Simulation summary

Compound	Symmetry	Case	Theory	Remark	Result	observed
Na₃GdBr₆	P2₁/c	-	r2SCAN+rVV10	-	highest phonon frequency 222 cm-1; highest longitudinal phonon frequency at gamma 222 cm-1; mean phonon frequency 104 cm-1; Debye temperature of the mean phonon frequency 199 K; widest phonon gap 0 cm-1; zero point energy 19.3 meV/atom	-
C₁₂H₁₄O₁₆Zn₃	P1̄	(001) surface, terminated by HO over O	r2SCAN+rVV10	-	outer atoms move out from slab middle (H) -0.59 Å; outer atoms move out from slab middle (O) -1.03 Å	-
Cs2MgInSb2	Ibam	-	r2SCAN+rVV10	-	permittivity at 633 nm (ε1) 9.5; permittivity at 633 nm (ε2) 11	-
Rb₂NpBr₄F₂	C2/m	-	r2SCAN+U	-	energy above hull 33 meV/atom; density 4.55 g/cm³	-
V₃NiO	Cmcm	(150) surface, non-spin-polarized	r2SCAN meta-GGA	perhaps lowered by a distortion	surface energy 1.87 J/m2	-
Ru₂AlP	Cmcm	-	r2SCAN meta-GGA	-	mean Bader basin volume (Ru) 17.8 Å³; mean Bader basin volume (Al) 5.6 Å³; mean Bader basin volume (P) 12.7 Å³	-
Tl₂Pa₂Se₅	Cmce	-	r2SCAN+rVV10	-	volume 27.9 Å³/atom	-
ScInS₂	R3̄m	-1% isotropic strain within the (0001) plane	HSE06 hybrid DFT	-	lattice constant a 3.717 Å; lattice constant c 22.50 Å; density 4.143 g/cm³; mean distance to the nearest neighbour 2.727 Å; shortest distance from S to its first shell of neighbours 2.585 Å; longest distance from S to its first shell of neighbours 2.585 Å	-
CsOsH2Br8	P-1	-	r2SCAN+rVV10	-	mean on site force constant (Cs) 22 N/m; mean on site force constant (Os) 269 N/m; mean on site force constant (H) 85 N/m; mean on site force constant (Br) 89 N/m	-
orthorhombic AgInS₂	-	missing In atom	r2SCAN with HSE06 band edges	-	unpaired electrons (charge +3) 0.00; unpaired electrons (charge +2) 1; unpaired electrons (charge +1) 0.00; unpaired electrons (charge 0) 1; unpaired electrons (charge -1) 0.00; unpaired electrons (charge -2) 1	-
GaAl₄	R3̄m	-	r2SCAN meta-GGA	-	interband ε2 (3 eV) 6.5; interband ε2 (5 eV) 1.2	-
BeGeSi₂₉N₄₀	P1	-	r2SCAN meta-GGA	-	density 3.31 g/cm³; energy above competing phases 40 meV/atom; cohesive energy 5.94 eV/atom	-
CdSb-type ZnAs	-	-	HSE06 hybrid DFT	-	complexity factor of the electrons in HSE06 7.5; electron mass in HSE06, in the lightest direction 0.19 mₑ; electron mass in HSE06, in the heaviest direction 0.22 mₑ; least vertical distance from the electrons' band to the next, near its edge, in HSE06 0.29 eV; assured complexity factor of the electrons in HSE06 7.5; assured density-of-states mass of the electrons in HSE06 0.79 mₑ	-
Cu4Ge2Te5Se	P1	-	r2SCAN meta-GGA	-	mean distance from Te to its 4 nearest neighbours 2.595 Å	-
InGaTeO₆	P3̄1c	-	HSE06 hybrid DFT	-	electronic permittivity 3.80; refractive index 1.95; birefringence 0.089; reflectance below the gap 0.104; electronic polarisability 11.8 Å³ per formula unit	-
NaScAs₂O₇	C2	-	r2SCAN meta-GGA	-	strongest Raman line 918 cm-1; strongest Raman line percent of area 21; strongest Raman line efficiency 86 ×10⁻⁹ per cm per sr; total Raman efficiency 410 ×10⁻⁹ per cm per sr; mean electronic permittivity 3.13	-
MgZnSeS	P1	+2.4% isotropic strain within the (001) plane	DFT (PBEsol)	-	volume 22.5 Å³/atom	-
Co₄MnS₈	C2/m	-	r2SCAN meta-GGA	-	shear modulus 44.9 GPa; Young's modulus 111 GPa; Poisson ratio 0.24; density 4.48 g/cm³; hydrostatic bulk modulus 59.9 GPa; universal anisotropy index 1.3	-
Y2Sc3RuSn2	P4/mmm	-	r2SCAN meta-GGA	-	volume 24.4 Å³/atom	-
BeGe₂Si₃As₂	P4̄m2	-	HSE06 hybrid DFT	-	calculated band gap 1.21 eV	-
C₁₀H₁₀Br₄N₂Pt	C2/m	cell parameters taken from C₁₀H₁₀Cl₄N₂Pt	GW (G₀W₀@HSE06)	-	calculated smallest direct gap 2.995 eV	-
Pm-3m CsPbF3(100) on I4/mmm BaO2(001)	-	-	r2SCAN+rVV10	-	work of separation 0.416 J/m²; shortest distance across 2.72 Å; interface dipole -1.02 eV	-
LaCu₃Zn₂	P6/mmm	-	r2SCAN meta-GGA	-	volume 16.5 Å³/atom	-
NiSO₄	Pnma	-	r2SCAN+U shifted to the HSE06 gap	-	refractive index at long wavelengths 1.72; electronic permittivity 2.96; refractive index at 589 nm 1.74; birefringence at long wavelengths 0.030; birefringence at 589 nm 0.032; Abbe number 56	NiSO4 (Cmcm): refractive index = 1.723 (powder, at 589 nm, greatest principal value, grain immersion in white light)